{"formula": "Cu5 La12 Mg1", "sg": "No. 71", "xc": "r²SCAN", "E_above_hull [meV/atom]": 37, "cohesive energy per atom [eV/atom]": 3.87, "density of states at the Fermi level [per eV per atom]": 1.25, "γ_band [mJ/(mol K²)]": 52.9, "volumetric mass density [g/cm3]": 6.09}
{"formula": "Cu2 K1 O4 Y1", "sg": "No. 123", "xc": "r²SCAN", "phonon contribution to the entropy (T = 50 K) [J/(mol K)]": 9.6, "phonon contribution to the entropy (T = 100 K) [J/(mol K)]": 44.0, "phonon contribution to the entropy (T = 200 K) [J/(mol K)]": 120.0, "phonon contribution to the entropy (T = 298 K) [J/(mol K)]": 182.4, "phonon contribution to the entropy (T = 600 K) [J/(mol K)]": 308.0, "phonon contribution to the entropy (T = 1000 K) [J/(mol K)]": 407.2}
{"formula": "Au1 Cu2 Y5", "sg": "No. 140", "xc": "r²SCAN", "E_above_hull [meV/atom]": 48, "cohesive energy per atom [eV/atom]": 4.32, "density of states at the Fermi level [per eV per atom]": 1.05, "γ_band [mJ/(mol K²)]": 19.76, "volumetric mass density [g/cm3]": 6.47, "formation energy E_f calculated with spin–orbit coupling (SOC) [eV/atom]": -0.354}
{"formula": "NiPdPtCu", "sg": "P4mm", "xc": "r²SCAN", "E_above_hull [meV/atom]": 30, "cohesive energy per atom [eV/atom]": 4.68, "density of states at the Fermi level [per eV per atom]": 0.76, "γ_band [mJ/(mol K²)]": 7.12, "volumetric mass density [g/cm3]": 13.32, "formation energy E_f calculated with spin–orbit coupling (SOC) [eV/atom]": -0.092}
{"formula": "Mg3VCoNi", "sg": "F-43m", "case": "double counting: fixed, bands: r2scan, kelvin: 600", "xc": "r²SCAN+DMFT at 600 K with a fixed double counting", "share of the density of states projected onto magnetic ions at the poorer gap edge in dynamical mean-field theory (0 if there is no gap or a wide band sets it) [%]": 0.00, "electronic heat capacity coefficient by DMFT [mJ/(mol K²)]": 15.6}
{"formula": "Co2 Mn1 Te6", "sg": "No. 12", "xc": "r²SCAN+rVV10", "E_above_hull [meV/atom]": 44, "cohesive energy per atom [eV/atom]": 3.38, "density of states at the Fermi level [per eV per atom]": 0.34, "γ_band [mJ/(mol K²)]": 7.20, "volumetric mass density [g/cm3]": 7.06, "formation energy E_f calculated with spin–orbit coupling (SOC) [eV/atom]": -0.222}
{"formula": "Pu1 Sn4 Te5", "sg": "No. 139", "xc": "r²SCAN+rVV10", "E_above_hull [meV/atom]": 58, "cohesive energy per atom [eV/atom]": 3.51, "density of states at the Fermi level [per eV per atom]": 0.29, "γ_band [mJ/(mol K²)]": 6.8, "volumetric mass density [g/cm3]": 7.02, "formation energy E_f calculated with spin–orbit coupling (SOC) [eV/atom]": -0.461}
{"formula": "Ruddlesden-Popper Ba2ZrO4", "xc": "r²SCAN", "CV at 50 K [J/(mol K)]": 41.3, "CV at 100 K [J/(mol K)]": 86.1, "CV at 200 K [J/(mol K)]": 130.9, "CV at 298 K [J/(mol K)]": 149.8, "CV at 600 K [J/(mol K)]": 167.3, "CV at 1000 K [J/(mol K)]": 172.2}
{"formula": "Li3NbO4 (lithium orthoniobate)", "sg": "No. 13", "xc": "r²SCAN", "phonon contribution to the entropy (T = 50 K) [J/(mol K)]": 4.0, "phonon contribution to the entropy (T = 100 K) [J/(mol K)]": 22.4, "phonon contribution to the entropy (T = 200 K) [J/(mol K)]": 79.2, "phonon contribution to the entropy (T = 298 K) [J/(mol K)]": 132.8, "phonon contribution to the entropy (T = 600 K) [J/(mol K)]": 251.2, "phonon contribution to the entropy (T = 1000 K) [J/(mol K)]": 348.0}
{"formula": "Cu2 Hg1 Se2 Si1 Te2", "sg": "No. 5", "xc": "r²SCAN+rVV10", "phonon contribution to the entropy (T = 50 K) [J/(mol K)]": 58.4, "phonon contribution to the entropy (T = 100 K) [J/(mol K)]": 136.0, "phonon contribution to the entropy (T = 200 K) [J/(mol K)]": 246.4, "phonon contribution to the entropy (T = 298 K) [J/(mol K)]": 320.0, "phonon contribution to the entropy (T = 600 K) [J/(mol K)]": 455.2, "phonon contribution to the entropy (T = 1000 K) [J/(mol K)]": 556.0}
{"formula": "Al4 Sr1", "sg": "No. 139", "case": "temperature: 1000", "xc": "PET-OMAD, anharmonic (SCPH), on a structure that the potential relaxed and DFT didn't", "vibrational entropy at 1000 K from SCPH with a machine-learning potential [J/(mol K)]": 298.0, "lowest temperature of dynamical stability from SCPH with an MLIP [K]": 0.0, "lattice anharmonicity σ at 1000 K (SCPH with a machine-learned force field, zero-point effects omitted)": 0.42}
{"formula": "Al1 Ru1 Sc2", "sg": "No. 225", "xc": "PBEsol+DMFT", "γ [mJ/(mol K²)]": 5.596}
{"formula": "Hf4GaAlN2", "sg": "P-6m2", "xc": "r²SCAN", "E_above_hull [meV/atom]": 51, "cohesive energy per atom [eV/atom]": 6.38, "density of states at the Fermi level [per eV per atom]": 0.30, "γ_band [mJ/(mol K²)]": 5.68, "volumetric mass density [g/cm3]": 11.23, "formation energy E_f calculated with spin–orbit coupling (SOC) [eV/atom]": -1.195}
{"formula": "Au2 Cl9 Cu1 Tl3", "sg": "No. 164", "xc": "r²SCAN+rVV10", "E_above_hull [meV/atom]": 31, "cohesive energy per atom [eV/atom]": 2.87, "density of states at the Fermi level [per eV per atom]": 0.17, "γ_band [mJ/(mol K²)]": 6.0, "volumetric mass density [g/cm3]": 6.38, "formation energy E_f calculated with spin–orbit coupling (SOC) [eV/atom]": -0.793}
{"formula": "Hg3BeS4", "sg": "I-42m", "xc": "r²SCAN+rVV10, harmonic", "upper edge divided by lower edge of the lowest-frequency gap in the r2SCAN phonon spectrum (set to 1 without a gap)": 1.77, "zero-point energy EZP from r2SCAN phonons [meV/atom]": 38.3, "DFT (r2SCAN) vibrational entropy at T = 298 K [J/(mol K)]": 294.4}
{"formula": "CaAl2Si2-type BaCd2As2", "xc": "r²SCAN+rVV10", "phonon contribution to the entropy (T = 50 K) [J/(mol K)]": 34.0, "phonon contribution to the entropy (T = 100 K) [J/(mol K)]": 90.0, "phonon contribution to the entropy (T = 200 K) [J/(mol K)]": 165.5, "phonon contribution to the entropy (T = 298 K) [J/(mol K)]": 213.5, "phonon contribution to the entropy (T = 600 K) [J/(mol K)]": 299.5, "phonon contribution to the entropy (T = 1000 K) [J/(mol K)]": 362.5}
{"formula": "Al1 B2 Fe2", "sg": "No. 65", "xc": "PBEsol+DMFT", "γ [mJ/(mol K²)]": 26.935}
{"formula": "perovskite cerium scandate (CeScO3)", "xc": "r²SCAN+U", "phonon contribution to the entropy (T = 50 K) [J/(mol K)]": 7.5, "phonon contribution to the entropy (T = 100 K) [J/(mol K)]": 27.5, "phonon contribution to the entropy (T = 200 K) [J/(mol K)]": 71.5, "phonon contribution to the entropy (T = 298 K) [J/(mol K)]": 108.5, "phonon contribution to the entropy (T = 600 K) [J/(mol K)]": 186.0, "phonon contribution to the entropy (T = 1000 K) [J/(mol K)]": 247.5}
{"formula": "Cu2 Pd1", "sg": "No. 12", "xc": "r²SCAN", "E_above_hull [meV/atom]": 6, "cohesive energy per atom [eV/atom]": 4.07, "density of states at the Fermi level [per eV per atom]": 0.31, "γ_band [mJ/(mol K²)]": 2.16, "volumetric mass density [g/cm3]": 10.18}
{"formula": "Cu2ZnGeSe4", "sg": "I-4", "xc": "r²SCAN", "phonon contribution to the entropy (T = 50 K) [J/(mol K)]": 39.2, "phonon contribution to the entropy (T = 100 K) [J/(mol K)]": 108.8, "phonon contribution to the entropy (T = 200 K) [J/(mol K)]": 219.2, "phonon contribution to the entropy (T = 298 K) [J/(mol K)]": 292.8, "phonon contribution to the entropy (T = 600 K) [J/(mol K)]": 428.8, "phonon contribution to the entropy (T = 1000 K) [J/(mol K)]": 529.6}
{"formula": "In1 La2 Pt2", "sg": "No. 65", "xc": "r²SCAN", "E_above_hull [meV/atom]": 36, "cohesive energy per atom [eV/atom]": 5.46, "density of states at the Fermi level [per eV per atom]": 0.60, "γ_band [mJ/(mol K²)]": 7.10, "volumetric mass density [g/cm3]": 10.18, "formation energy E_f calculated with spin–orbit coupling (SOC) [eV/atom]": -1.103}
{"formula": "In1 Ir1 Ni1 Sc1", "sg": "No. 216", "xc": "PBEsol+DMFT", "γ [mJ/(mol K²)]": 6.324}
{"formula": "Ca2Zn5Si3", "sg": "P-4m2", "xc": "r²SCAN", "E_above_hull [meV/atom]": 119, "cohesive energy per atom [eV/atom]": 2.79, "density of states at the Fermi level [per eV per atom]": 0.32, "γ_band [mJ/(mol K²)]": 7.6, "volumetric mass density [g/cm3]": 4.49}
{"formula": "B1 Ca2 Pt6", "sg": "No. 225", "xc": "r²SCAN", "E_above_hull [meV/atom]": 22, "cohesive energy per atom [eV/atom]": 5.75, "density of states at the Fermi level [per eV per atom]": 0.45, "γ_band [mJ/(mol K²)]": 9.45, "volumetric mass density [g/cm3]": 14.62, "formation energy E_f calculated with spin–orbit coupling (SOC) [eV/atom]": -0.761}
{"formula": "Cu2 Ga1 S1 Se2", "sg": "No. 9", "xc": "r²SCAN", "E_above_hull [meV/atom]": 7, "cohesive energy per atom [eV/atom]": 3.60, "density of states at the Fermi level [per eV per atom]": 0.49, "γ_band [mJ/(mol K²)]": 7.02, "volumetric mass density [g/cm3]": 5.31}
{"formula": "Al9 Hf2 Sc1", "sg": "No. 123", "xc": "r²SCAN", "E_above_hull [meV/atom]": 14, "cohesive energy per atom [eV/atom]": 4.53, "density of states at the Fermi level [per eV per atom]": 0.33, "γ_band [mJ/(mol K²)]": 9.2, "volumetric mass density [g/cm3]": 5.30, "formation energy E_f calculated with spin–orbit coupling (SOC) [eV/atom]": -0.438}
{"formula": "CaPdSi3", "sg": "I4mm", "xc": "r²SCAN", "E_above_hull [meV/atom]": 45, "cohesive energy per atom [eV/atom]": 4.56, "density of states at the Fermi level [per eV per atom]": 0.29, "γ_band [mJ/(mol K²)]": 3.45, "volumetric mass density [g/cm3]": 4.36}
{"formula": "Gd1 O3 Ti1", "sg": "No. 62", "case": "(001)-oriented surface, 8.0-Å-thick slab", "xc": "PBEsol+DMFT", "γ [mJ/(mol K²)]": 18.305}
{"formula": "Al4 Co5 Ti1", "sg": "No. 123", "xc": "PBEsol+DMFT", "γ [mJ/(mol K²)]": 21.86}
{"formula": "SrMg2As2", "sg": "C2/m", "xc": "PET-OMAD-S (machine-learned potential)", "αV/3 (300 K) [ppm/K]": 15.83, "macroscopic Grüneisen parameter at room temperature": 1.429, "Cp at room temperature [J/(mol K)]": 119.40, "entropy S at T = 298.15 K [J/(mol K)]": 165.15}
{"formula": "Cu2MnSiS4", "sg": "I-42m", "xc": "r²SCAN", "CV at 50 K [J/(mol K)]": 47.2, "CV at 100 K [J/(mol K)]": 97.6, "CV at 200 K [J/(mol K)]": 153.6, "CV at 298 K [J/(mol K)]": 175.2, "CV at 600 K [J/(mol K)]": 192.8, "CV at 1000 K [J/(mol K)]": 196.8}
{"formula": "layered LiCoO2", "sg": "R-3m", "xc": "PBEsol, harmonic", "upper bound over lower bound of the lowest phononic bandgap from DFT-PBEsol (taken as 1 without a gap)": 1, "phonon zero-point energy (ZPE) with the PBEsol functional [meV/atom]": 76.3, "S_vib (298 K, PBEsol) [J/(mol K)]": 54.0, "observed": "standard entropy 52.44 J/(mol K) (298.15 K, adiabatic calorimetry)"}